formula & space group & case & experiment & functional & result \\
\hline
NaIn2GaI4 & P2/m, No. 10 & - & - & HSE06 & theoretical largest energy gap near the Fermi level 1.583 eV; theoretical ε(lowest unoccupied) − ε(highest occupied) 1.583 eV \\
orthorhombic beryllium silicon nitride & - & Ge-on-Be substitution (Ge_Be), substitution level 1/8 & - & HISS & theoretical largest energy gap near the Fermi level 3.209 eV; theoretical ε(lowest unoccupied) − ε(highest occupied) 2.947 eV \\
InGa3Al2Sb6 & C2 & - & - & evGW0@r²SCAN & theoretical largest energy gap near the Fermi level 1.208 eV; theoretical ε(lowest unoccupied) − ε(highest occupied) 1.208 eV \\
Sn2GeSi3N8 & R3m, No. 160 & Ce-on-Sn substitution (Ce_Sn) (4-fold site), substitution level 1/4 & - & r²SCAN+rVV10 & theoretical largest energy gap near the Fermi level 1.106 eV; theoretical ε(lowest unoccupied) − ε(highest occupied) 1.106 eV \\
AgAlS2 & P3m1 & Ta substituting for Ag, 1 in 9 & undoped AgAlS2 (chalcopyrite, I-42d): band gap 3.13 eV & HISS & theoretical largest energy gap near the Fermi level 1.169 eV; theoretical ε(lowest unoccupied) − ε(highest occupied) 0.000 eV; net spin magnetic moment per cell 4 Bohr magnetons; maximum site-projected spin moment 1.638 Bohr magnetons \\
MgZnIn4O8 & R3m, No. 160 & neutral O self-interstitial (O_i), supercell of 28 atoms & - & r²SCANh & theoretical largest energy gap near the Fermi level 1.832 eV; theoretical ε(lowest unoccupied) − ε(highest occupied) 1.832 eV \\
K2NaIrH6 & Fm-3m, No. 225 & - & - & HSE06 & theoretical largest energy gap near the Fermi level 3.886 eV; theoretical ε(lowest unoccupied) − ε(highest occupied) 3.886 eV \\
dicalcium stannate & Imma, No. 74 & Pb-on-Sn substitution (Pb_Sn), substitution level 1/4 & undoped Ca2SnO4 (Pbam): band gap 5.05 eV & TASK & theoretical largest energy gap near the Fermi level 3.111 eV; theoretical ε(lowest unoccupied) − ε(highest occupied) 3.111 eV \\
thortveitite-type lutetium disilicate & - & Hf-on-Lu substitution (Hf_Lu), substitution level 1/6 & undoped Lu2Si2O7 (C2/m): optical gap 7.15 eV (10 K, exciton peak in synchrotron VUV luminescence excitation) & HSE06 & theoretical largest energy gap near the Fermi level 5.315 eV; theoretical ε(lowest unoccupied) − ε(highest occupied) 0.932 eV; net spin magnetic moment per cell 1 Bohr magnetons \\
AlN & F-43m & Na substituting for Al, 1 in 27 & undoped AlN (zinc blende, F-43m): band gap 5.34 eV (indirect) & CAM-B3LYP & theoretical largest energy gap near the Fermi level 3.410 eV; theoretical ε(lowest unoccupied) − ε(highest occupied) 0.000 eV; net spin magnetic moment per cell 2 Bohr magnetons; maximum site-projected spin moment 0.317 Bohr magnetons \\
Ge2As2Te5 & P-3m1, No. 164 & Be-on-As substitution (Be_As), substitution level 1/8 & - & HSE06 & theoretical largest energy gap near the Fermi level 0.426 eV; theoretical ε(lowest unoccupied) − ε(highest occupied) 0.000 eV \\
InAl5As2Sb4 & P3m1, No. 156 & Zn-on-Al substitution (Zn_Al) (site 3 of 5), substitution level 1/20 & - & HSE06 & theoretical largest energy gap near the Fermi level 1.035 eV; theoretical ε(lowest unoccupied) − ε(highest occupied) 0.000 eV \\